Calculated properties

We ran DFT (r2SCAN) on rhombohedral NpPbCa2O6 in R3, rhombohedral and found that its electron DOS effective mass is 29 m_e, its conduction band effective density of states Nc at 300 K is 3.9e+21 cm⁻³, its gap to the next-higher conduction band in the same spin channel is 0.00 eV, its hole effective mass mh* is 19 m_e, its effective hole mass for density of states calculations is 8.9 m_e and its 300 K effective density of valence-band states NV is 6.6e+20 cm⁻³.
When orthorhombic In13Ir4Ba2 in Cmc21, orthorhombic is calculated with DFT (r2SCAN), the Ba 5p electron count per atom (filled states) is 5.9, the occupied Ba 5p band centre relative to EF is -13.86 eV, the Ir 5d electron count per atom (filled states) is 8.2, the occupied Ir 5d band centre relative to EF is -2.56 eV, the In 5s electron count per atom (filled states) is 1.1 and the occupied In 5s band centre relative to EF is -5.71 eV.
We ran DFT (PBEsol) on rhombohedral InZnF6 in R-3, rhombohedral ([0001]–[1-100] shear strain: +5.4%) and found that its computed electronic band gap is 0.0 eV.
We ran r2SCAN+rVV10 on orthorhombic HfCu2BaSe4 in I222, orthorhombic and found that its ΔE_hull is 127 meV per atom, its cohesive energy Ec is 4.64 eV atom⁻¹, its ρ_calc is 5.97 g cm⁻³ and its formation enthalpy with spin-orbit coupling is -1.143 eV atom⁻¹.
When natalyite (VNaSi2O6) is calculated with r2SCAN+D4, the K0 is 126 GPa. When VNaSi2O6 (C2/c) is measured, the bulk modulus is 114.7 GPa (single crystal, single-crystal XRD in diamond-anvil cell to 11 GPa).
When Y3RhO6 in R-3 is calculated with DFT (r2SCAN), the ΔE_hull is 32 meV per atom, the cohesive energy Ec is 6.61 eV atom⁻¹ and the ρ_calc is 5.66 g cm⁻³.
We ran r2SCAN+rVV10 shifted to the HSE06 gap on C14H18I2N2P2 in P21 and found that its n at 589 nm along the indicatrix axis 15° from the crystallographic c axis is 1.91, its refractive index along the b axis at 589 nm is 2.33 and its n(589 nm) at 26° from the a axis is 2.44.
When CrNiAg2F7 weberite is calculated with r2SCAN+U, the 11 component of the elastic stiffness tensor in Voigt notation is 158 GPa, the 12 component of the elastic stiffness tensor in Voigt notation is 76.5 GPa, the 13 component of the elastic stiffness tensor in Voigt notation is 58.5 GPa, the 22 component of the elastic stiffness tensor in Voigt notation is 119 GPa, the 23 component of the elastic stiffness tensor in Voigt notation is 71.5 GPa and the 33 component of the elastic stiffness tensor in Voigt notation is 111 GPa.
When orthorhombic FeNbB3 in Cmcm, orthorhombic is calculated with DFT (r2SCAN), the shear modulus G is 207 GPa, the modulus of elasticity in tension is 488 GPa, the lateral contraction ratio ν is 0.18, the ρ_calc is 6.82 g cm⁻³, the bulk modulus is 254 GPa and the A^U is 0.09.
When monoclinic V2S5 in P21/m, monoclinic is calculated with r2SCAN+D3(BJ), the volume per atom is 20 Å3/atom.
We ran r2SCAN, harmonic on cubic IrGe2 in Fm-3m, cubic and found that its lowest Γ-point optical phonon frequency (r2SCAN, negative if imaginary) is 165 1/cm, its ω_max(Γ) (r2SCAN, no LO-TO splitting) is 169 1/cm, its lowest phonon frequency at cell-doubling wave vectors from r2SCAN (negative values denote imaginary modes) is 50 1/cm, its largest imaginary phonon frequency (r2SCAN, given as negative, 0 if none) is 0 1/cm, its highest phonon frequency calculated with r2SCAN is 219 1/cm and its mode-averaged phonon frequency ω_avg from the r2SCAN meta-GGA is 141 1/cm.
When Ba2ScUS6 in P21/c is calculated with hybrid DFT (HSE06), the computed electronic band gap is 2.4 eV.
When monoclinic Ni5Pt2Fe2(001) surface in C2/m, monoclinic (t_film = 18.7 Å) is calculated with DFT (r2SCAN), the magnetization M is 1.2 Bohr magnetons per atom.
When orthorhombic MnSb4O6Cl2 in P212121, orthorhombic is calculated with r2SCAN+U, the ΔE_hull is 0.0 meV per atom, the ρ_calc is 4.87 g cm⁻³ and the formation enthalpy with spin-orbit coupling is -1.537 eV atom⁻¹.
When triclinic Zn2NaRb7O6 in P-1, triclinic is calculated with DFT (r2SCAN), the average QTAIM atomic volume of Rb is 26.0 Å³, the average QTAIM atomic volume of Na is 9.4 Å³, the average QTAIM atomic volume of Zn is 14.0 Å³ and the average QTAIM atomic volume of O is 19.4 Å³.
We ran r2SCAN+SOC on electrons in Ti3O5(SeO3) in P1 and found that its thermoelectric power at 300 K and a carrier density of 1e+18 cm⁻³ is -599 μV K⁻¹, its thermoelectric power at 300 K and a carrier density of 1e+19 cm⁻³ is -402 μV K⁻¹, its thermoelectric power at 300 K and a carrier density of 1e+20 cm⁻³ is -214 μV K⁻¹ and its thermoelectric power at 300 K and a carrier density of 1e+21 cm⁻³ is -84 μV K⁻¹.
We ran r2SCAN+rVV10 on the orthorhombic perovskite KNbO3 (010)/cubic Si (100) interface and found that its shortest interatomic distance across the interface is 1.63 Å.
When pyrite-type NiSe2 in Pa-3, cubic is calculated with BEEF-vdW, the ΔEf is -0.2 eV atom⁻¹. When it is measured, the formation enthalpy is -109 kJ/mol (at 298 K).
We ran DFT (PBEsol) on tetragonal GaNi3 in I4/mmm, tetragonal (+1.5% strain along [110], no Poisson relaxation) and found that its Fermi velocity averaged over the Fermi surface is 1.797 10⁵ m/s, its energy difference ΔE with respect to the unstrained lattice is 2.287 meV per atom and its σ_uniaxial (tensile > 0) is 4.356 GPa.
When ScIn2AlN4 in R-3m (+2.4% biaxial strain in the (0001) plane) is calculated with OFR2, the energy difference ΔE with respect to the unstrained lattice is 17.48 meV per atom and the average in-plane normal stress (+ tensile, − compressive) is 10.18 GPa.
We ran r2SCAN+rVV10 on monoclinic VTa2Te6 in C2/m, monoclinic and found that its layer thickness d (between outermost atomic centres) is 3.65 Å, its d_interlayer (bulk) is 6.96 Å and its min. interlayer contact length is 4.01 Å.
When monoclinic V4FeMnO12(010) surface in C2, monoclinic (2 O termination above FeV2, from the bulk band edges) is calculated with r2SCAN+U, the surface electron affinity is 5.7 eV.
We ran DFT (r2SCAN) on tetragonal ZnPt2Pd in P4/mmm, tetragonal and found that its nearest-neighbour bond length d(Pt–Zn) is 2.65 Å and its Pd–Pd nearest-neighbor distance is 2.78 Å.
We ran DFT (r2SCAN) on tetragonal In4CuNi in I4/mcm, tetragonal and found that its computed electronic band gap is 0.0 eV.
We ran PBEsol+SOC on YPt2In in P63/mmc and found that its ΔSC is 0.049 meV, its London penetration length is 54 nm, its coherence length is 1400 nm, its γ (with electron-phonon mass enhancement) is 8.6 mJ/(K² mol of formula units), its density of states at the Fermi level for both spins is 0.64 per eV per atom and its Drude plasma energy is 4.4 eV.
When monoclinic C18H18S4 in P21/c, monoclinic is calculated with r2SCAN+rVV10 shifted to the HSE06 gap, the refractive index along the b axis at 589 nm is 1.77, the n(589 nm) at 14° from the a axis is 2.17 and the n at 589 nm along the indicatrix axis 20° from the crystallographic c axis is 2.21.
We ran r2SCAN with HSE06's shift on glassy Ge–Se–S (32 at.% Ge, 63 at.% Se and 5 at.% S) (remark: a learned potential made the glass) and found that its refractive index at a wavelength of 1550 nm is 2.400.
When Tb substituting for Sr in tetragonal CuSrTeF in P4/nmm, tetragonal (in the growth limit that most favours this defect) is calculated with r2SCAN with HSE06 band edges, the charge-state +1 formation energy (EF at the VB maximum) is 0.91 eV, the charge-state 0 formation energy (EF at the VB maximum) is 2.53 eV and the charge-state -1 formation energy (EF at the VB maximum) is 4.52 eV.
When free carriers (electrons) in monoclinic Bi4CaO9 in P2/c, monoclinic is calculated with HSE06+SOC, the (PF/τ)_max (300 K) is 5.9 ×10¹⁰ W/(m K² s), the (PF/τ)_max (600 K) is 14 ×10¹⁰ W/(m K² s) and the (PF/τ)_max (900 K) is 20 ×10¹⁰ W/(m K² s).
When monoclinic Rh3Tb2Si5 in C2/c, monoclinic is calculated with DFT (r2SCAN), the Re εr at 633 nm wavelength is 4.4 and the Im(ε) at 633 nm is 16.
When tetragonal Sn2Y2Sr2O in I4/mmm, tetragonal is calculated with DFT (r2SCAN), the shear modulus G is 37.8 GPa, the modulus of elasticity in tension is 91.9 GPa, the lateral contraction ratio ν is 0.22, the ρ_calc is 5.10 g cm⁻³, the bulk modulus is 52.7 GPa and the A^U is 0.38.
We ran DFT (r2SCAN) on orthorhombic Np and found that its density of states within about 0.2 eV of the Fermi energy is 2.087 states/eV per atom, its modulus of rigidity (Hill average) is 110.5 GPa, its isotropic Young's modulus in the Voigt–Reuss–Hill (VRH) scheme is 269.1 GPa, its Poisson's ratio (Voigt–Reuss–Hill average) is 0.218, its longitudinal acoustic velocity (polycrystalline average) is 3.760 km s⁻¹ and its polycrystalline transverse sound velocity is 2.259 km s⁻¹. Measurements on it find a shear modulus of 82.8 GPa (polycrystal, 298 K, ultrasonic pulse overlap), a Young's modulus of 200 GPa (polycrystal, 298 K, From ultrasonic longitudinal and shear speeds), a Poisson's ratio of 0.22 (polycrystal, 298 K, From ultrasonic longitudinal and shear speeds), a longitudinal speed of sound of 3.34 km/s (polycrystal, 298 K, Ultrasonic pulse overlap) and a transverse speed of sound of 2 km/s (polycrystal, 298 K, Ultrasonic pulse overlap).